Calculated properties

r2SCAN+U run on monoclinic NaTlRhMo2O15P3 in P21/m, no. 11 finished: E(lowest non-FM order) − E(FM) = -69.4 meV per magnetic atom
DFT (r2SCAN) run on triclinic NiLa3GeS7 in P1, no. 1 finished: elastic modulus c24 = -0.5 GPa, elastic modulus c25 = 6.0 GPa, elastic modulus c26 = -0.1 GPa, elastic modulus c34 = 0.5 GPa, elastic modulus c35 = -6.1 GPa, elastic modulus c36 = 0.1 GPa
DFT (r2SCAN) run on Ti3BeB5 in R32 finished: electrical resistivity of a square nanowire 8 nm wide at room temperature (r2SCAN) = 19.9 uOhm cm
DFT-PBEsol run on tetragonal Ba2GeSiN4 in I-4, no. 82 finished: computed direct band gap = 2.574 eV
PET-OMat-S (machine-learned potential) run on tetragonal AuMgSrSi2 in I-4m2, no. 119 finished: softest optical mode frequency at q = 0 (negative if unstable) = 81.58 cm⁻¹
DFT (r2SCAN) run on tetragonal Cu4Sr2GeSi3 in P-4m2, no. 115 finished: shortest Cu–Si distance = 2.42 Å, shortest Cu–Ge distance = 2.48 Å, shortest Sr–Cu distance = 3.19 Å
r2SCAN+rVV10 shifted to the HSE06 gap run on β-GaS in P63/mmc, no. 194 finished: refractive index at 589 nm (E ⊥ c) = 2.64, index of refraction along c at a wavelength of 589 nm = 2.62; vs observed: refractive index = 2.65 (beta, hexagonal layered, single crystal, at 1000 nm, in the basal plane, 300 K, optical transmission and reflection), refractive index = 2.715 (at 633 nm)
r2SCAN+rVV10 run on GaSe0.625S0.375 in P63/mmc, no. 194, random solid solution finished: cell volume per atom = 24 Å3/atom